DFT results

According to DD-RSH-CAM, substitutional lithium on the zinc site (LiZn) in ZnSrO2 (space group Pnma) (remark: further charges may be stable) has a zero phonon line (electron capture at charge 0) of 3.78 eV, a relaxation energy (electron capture at charge 0) of 1.37 eV, a mean phonon energy (electron capture at charge 0) of 49 meV, a lower bound on the Huang Rhys factor (electron capture at charge 0) of 28.1, a classical barrier to nonradiative capture (electron capture at charge 0) of 1.07 eV and an emission peak if radiative (electron capture at charge 0) of 2.42 eV.

At the r2SCAN+rVV10 level, C14H18BrNO3 (space group P-1) shows an electron density of states mass of 9.4 m_e, an effective density of conduction states at 300 K of 7.3e+20 per cm³, a distance to the next conduction band of 0.00 eV, a hole mass of 19 m_e, a hole density of states mass of 9.2 m_e and an effective density of valence states at 300 K of 7e+20 per cm³.

At the r2SCAN level, PtCoN (space group R-3m) shows a formation energy of 0.0 eV per atom.

According to r2SCAN, Ir11Mg6B5 (space group Pmm2) has a plasma frequency of 4.49 eV, a rms Fermi velocity of 6.18 ×10⁵ m/s, a resistivity times mean free path of 16.0 ×10⁻¹⁶ Ω m², a lowest plasma frequency of 2.74 eV, a highest plasma frequency of 6.24 eV and a resistivity times mean free path along best axis of 8.91 ×10⁻¹⁶ Ω m².

According to HSE06, V3CaRb2F12 (space group R-3m) has a computed band gap of 0.0 eV.

According to r2SCAN, AcPdPt2Ga2 (space group P-3m1) has a resistivity times mean free path along worst axis of 37.9 ×10⁻¹⁶ Ω m².

At the r2SCAN+rVV10 level, PtBa2Se (space group R-3m) shows an electron mass (in the ab plane) of 0.39 m_e and an electron mass (along c) of 0.34 m_e.

According to HSE06, as a correction to r2SCAN+rVV10, rock-salt AlN (100) has a surface ionisation energy by HSE06 of 5.21 eV and a surface electron affinity by HSE06 at the most stable face of -1.24 eV. Experimentally, AlN (P63mc) has a surface ionisation energy of 9.5 eV (air-exposed epitaxial film, unchanged after sputter and anneal, synchrotron ARUPS). Experimentally, AlN (phase not stated) has a surface electron affinity of 1.9 eV (clean surface, approximate).

At the r2SCAN level, Pd3Cu3Ag (space group P63/m) shows an absorption of a small sphere in water (400 to 700 nm) of 18 μm²/μm³ and an absorption of a small sphere in water (700 to 1350 nm) of 4.9 μm²/μm³.

At the r2SCAN level, CuSc2Si (space group Amm2) shows a permittivity at 633 nm (ε1) of -0.14 and a permittivity at 633 nm (ε2) of 18.

According to HSE06, RuCa6N5 (space group Cmcm) has a sizes of the largest moments within atomic spheres (Ru) of 0.46 μB and a sizes of the largest moments within atomic spheres (N) of 0.12 μB.

According to r2SCAN, CuPtMg2 (space group I-4m2) has a resistivity times mean free path along worst axis of 10.4 ×10⁻¹⁶ Ω m².

According to MACE-MPA-0 (machine-learned potential), In3Ag2 (space group C2/m) has a lowest optical phonon at the zone centre (negative if imaginary) of 40.72 cm⁻¹.

According to r2SCAN, Zn6Cu6Zr (space group Immm) has a plasma frequency of 4.37 eV, a rms Fermi velocity of 4.83 ×10⁵ m/s, a resistivity times mean free path of 13.6 ×10⁻¹⁶ Ω m², a lowest plasma frequency of 4.12 eV, a highest plasma frequency of 4.79 eV and a resistivity times mean free path along best axis of 12.5 ×10⁻¹⁶ Ω m².

According to r2SCAN+U, Fe2PdP4O14 (space group P21/c) has an energy above hull of 0.0 meV/atom and a density of 3.40 g/cm³.

At the r2SCAN+rVV10 level, EuRb2Br4 (space group Pbam) shows an electron effective mass of 0.42 electron masses.

According to r2SCAN+rVV10, P2Se (space group C2/m) has an electron mass (along b) of 0.41 m_e, an electron mass (at 19° from the normal to the ab plane) of 0.66 m_e and an electron mass (at 19° from a) of 3.8 m_e.

According to vdW-DF3-opt2, Rh3Sc (space group Pm-3m) has a volume of 15 Å³ per atom. Experiment gives it a volume of 14.81 Å³/atom (diffraction).

At the r2SCAN level, RbF·H2O (space group Pnma) shows a rms displacement along one axis at 298 K (Rb) of 0.162 Å, a rms displacement along one axis at 298 K (O) of 0.209 Å, a rms displacement along one axis at 298 K (H) of 0.198 Å and a rms displacement along one axis at 298 K (F) of 0.173 Å.

At the r2SCAN level, recoil-free γ-ray resonance absorption by tin-119 in Sn2Ba2Ge (space group C2/m) shows a mean isomer shift against CaSnO3 or SnO2 of 2.21 mm/s.

According to r2SCAN+rVV10, Th4GeAsSe2 (space group P2/m) has a reflectance (450 nm) of 27 %, a reflectance (550 nm) of 26 %, a reflectance (633 nm) of 30 % and a reflectance (650 nm) of 33 %.

According to r2SCAN, SnGa2Ag (space group C2/c) has a states at the Fermi level per eV per atom of its element (Ag 4d) of 0.055, a states at the Fermi level per eV per atom of its element (Ga 4s) of 0.089, a states at the Fermi level per eV per atom of its element (Ga 4p) of 0.29, a states at the Fermi level per eV per atom of its element (Sn 5s) of 0.085 and a states at the Fermi level per eV per atom of its element (Sn 5p) of 0.37.

At the r2SCAN with HSE06 band edges level, interstitial N in Ga2AlN3 (space group Imm2) shows a transition level below conduction band (+2/+1) of 3.36 eV, a transition level above valence band (+1/0) of 2.37 eV, a transition level below conduction band (+1/0) of 1.40 eV, a transition level above valence band (0/-1) of 2.63 eV and a transition level below conduction band (0/-1) of 1.13 eV.

At the r2SCAN+rVV10 level, Rh2Se3 (space group R-3c) shows a volume of 19 Å³ per atom.